Calculated properties

Fd-3m ZnGa2O4(100) on Fm-3m Au(100) | r²SCAN+rVV10 (remark: this method missed its lab check) | total (electronic + ionic) dielectric constant of the film's bulk phase along the interface normal 10.5 | bulk ε_∞,zz of the film material (z along the film normal) 3.87
Ca4BiSbI2 [P2/m] | r²SCAN shifted to the HSE06 gap+SOC | theoretical energy difference ΔE (absorption onset minus band gap) 0.51 eV | lowest photon energy with direct absorption coefficient α_dir ≥ 10 μm⁻¹ 2.31 eV | direct optical absorption coefficient α at λ = 589 nm 5.7 per μm | ideal solar cell efficiency η (thickness L = 0.5 μm, direct absorption) 20.1 %
Al8SbAs7 [F-43m], As on Sb's site, in the growth that favours it most | r²SCAN with HSE06 band edges (remark: Its formation energy is below zero at every Fermi level, so either the crystal takes up this defect in bulk, or a competing phase that would limit it isn't listed) | energy of formation for net charge 0 with the electron chemical potential at the VBM -0.41 eV
stannite Cu2ZnSnS4, Sn_{Zn} center, in the growth that favours it most | r²SCAN with HSE06 band edges (remark: further charges may be stable) | defect formation enthalpy with the Fermi energy at midgap 1.18 eV
KPbSnCl5 [C2/c] | r²SCAN+rVV10 | principal EFG component V_zz at the K site 1.41 ×10²¹ V/m² | EFG asymmetry (K) 0.20 | magnitude of the K quadrupole coupling constant 2.06 MHz | highest NQR transition frequency for K 1.04 MHz | principal EFG component V_zz at the Pb site 15.3 ×10²¹ V/m² | EFG asymmetry (Pb) 0.67
a-La20.7Hf17.6O52.4N9.3 | r²SCAN+rVV10 (remark: a learned potential made the glass) | high-frequency dielectric constant ε_∞ 4.72 | ε(0) 25.4
ZrNb2ReS8 [P3m1] | optPBE-vdW | net spin moment 0.01 Bohr magnetons per atom
LuBiO3 [Pnma], Ni_{Lu} center | r²SCAN with HSE06 band edges | 300 K emission peak width (FWHM) for capture of a VBM hole by the -3 charge state 0.63 eV
V2FePt2 [C2/m] | r2SCAN | principal EFG component V_zz at the V site 0.74 ×10²¹ V/m² | EFG asymmetry (V) 0.61 | magnitude of the V quadrupole coupling constant 0.934 MHz | highest NQR transition frequency for V 0.192 MHz | principal EFG component V_zz at the Fe site 2.22 ×10²¹ V/m² | EFG asymmetry (Fe) 0.57
Y5Ga2Sb [I4/mcm] | r2SCAN | number of interstitial electrons per formula unit 0.26
C10H5Ag2N3O4 [Cc] | r²SCAN+rVV10 | band-gap shift per unit pressure -61.5 meV/GPa | theoretical ∂E_g/∂(ln V) 1.09 eV | theoretical logarithmic volume derivative of the minimum direct bandgap 0.24 eV | bulk modulus B 17.8 GPa
ZnBeO2 [I-42d] | r2SCAN | enthalpy of formation -2.26 eV/atom
Ga3Al2N5 [P3m1] | r2SCAN | net spin moment 0.00 Bohr magnetons per atom
Zr5Sn3Si [P6_3/mcm] | r2SCAN (remark: without LO-TO splitting) | highest phonon wavenumber at q = 0 (without LO–TO splitting) 367 1/cm
Ge4Se9 [Pca2_1], Br_{Se} center, site 4a at 0.15 0.34 0.48 | r²SCAN+rVV10 with HSE06 band edges | zero-phonon line (ZPL) for hole capture at q = 0 1.26 eV | E_rel (h⁺ capture at q = 0) 0.67 eV | mean energy of the phonons coupled to hole capture by a centre of charge 0 15 meV | lower bound on the HR factor for hole capture at charge 0 44.7 | classical barrier height E_b for nonradiative h⁺ capture at q = 0 0.13 eV | emission maximum assuming radiative hole capture by a center of charge 0 0.58 eV
YInO3 [Ibca] | HSE06 | theoretical E_g (direct) 3.62 eV | theoretical band gap with SOC 3.62 eV; vs observed: YInO3 (P63cm): band gap = 3.8 eV (powder, diffuse reflectance edge)
interface between Sc and CdTe(001) | r²SCAN with HSE06 band edges (remark: this method failed a lab check: a barrier's change between two contacts on one III–V crystal; this method failed a lab check: a barrier's change between two nitrides or other such compounds on Si or Ge) | p-type Schottky barrier height 1.40 eV
PtCu6Al7 [P2/m] | MACE-MPA-0 (machine-learned potential) (remark: doubtful: it relaxed to a cell whose proportions differ from the given one's by over 8%; without LO-TO splitting) | highest phonon wavenumber at q = 0 (without LO–TO splitting) 336 1/cm
monoclinic ZrO2, Va_{Zr} center, in the growth that favours it most | r²SCAN with HSE06 band edges (remark: further charges may be stable) | defect formation enthalpy with the Fermi energy at midgap 3.45 eV
Zr2TaCu6 [P6/mmm] | r2SCAN | unscreened free-electron (Drude) plasma energy 4.71 eV | unscreened plasma energy (minimum over polarisation directions) 3.90 eV | position of the lowest plasmon resonance 15.18 eV | localized surface plasmon resonance quality factor −ε_1/ε_2 at 633 nm 0.03 | solar absorptance at zero transmittance 39 % | T_vis of a 10 nm film 13 %
thenardite (Na2SO4) [Fddd] | r2SCAN | shear elastic modulus 25.0 GPa | Young's modulus (Y) 63.9 GPa | Poisson coefficient 0.28 | theoretical density 2.70 g/cm3 | bulk modulus B 47.3 GPa | universal anisotropy index A^U 0.63; vs observed: shear modulus = 22.3 GPa (thenardite, single crystal, 298 K, isotropic aggregate value), density = 2.663 g/cm³ (thenardite, 298 K, X-ray diffraction), bulk modulus = 43.4 GPa (thenardite, single crystal, 298 K, adiabatic)
Te2Br [Pnma] | r²SCAN+rVV10 | elastic constant C44 23.5 GPa | elastic constant C55 7.3 GPa | elastic constant C66 9.0 GPa
Na4Ni2Si19 [P4232] | HSE06 | theoretical density 2.77 g/cm3 | formation energy ΔE_cp relative to the most competing phases 213 meV atom⁻¹
C15H13Cl3N3NdO [P-1] | r²SCAN+rVV10 | hole mass 17° off the a-axis 1.6 m0 | hole mass m_h at 20° off the b-axis 4.6 m0 | m_h* at 18° from [111] 17 m0
Cu3Co3Se8 [R-3m] | r2SCAN | Cu 3d contribution to N(E_F) in states per eV per Cu atom 0.34 | Co 3d contribution to N(E_F) in states per eV per Co atom 0.43 | Se 4p contribution to N(E_F) in states per eV per Se atom 0.52
V2S3Se [P3m1] | vdW-DF2 | theoretical energy band gap 0.00 eV
SrPd2GaAl [I-4m2] | PBEsol | enthalpy of formation -0.68 eV/atom
La2Ni4AuGe3 [P-4m2] | r2SCAN | CIE L* 78 | a* value 1 | CIE 1976 b* coordinate 11 | C* value in CIELAB color space 11
Pb4SeBr6 [Imm2], electrons | HSE06+SOC | absolute Seebeck coefficient S(T = 300 K) at doping level N = 1e+18 cm⁻³ -438 μV K⁻¹ | absolute Seebeck coefficient S(T = 300 K) at doping level N = 1e+19 cm⁻³ -251 μV K⁻¹ | absolute Seebeck coefficient S(T = 300 K) at doping level N = 1e+20 cm⁻³ -117 μV K⁻¹ | absolute Seebeck coefficient S(T = 300 K) at doping level N = 1e+21 cm⁻³ -29 μV K⁻¹
murdochite-type Ni6MnO8 [Fm-3m] | HSE06 (remark: the magnetic order is undecided) | maximum local moment m_max 2.65 μ_B | saturation magnetic polarisation J_s 0.24 T | energy of the lowest non-ferromagnetic order relative to the ferromagnetic state -89 meV per magnetic atom
LiNi4H5 [I4/m], spin-orbit: if heavy | linear response in r²SCAN | electron-phonon coupling constant λ 0.47
BaLa2F8 [C2/m] | r²SCAN+rVV10 | theoretical density 5.44 g/cm3 | cohesive energy 6.05 eV/atom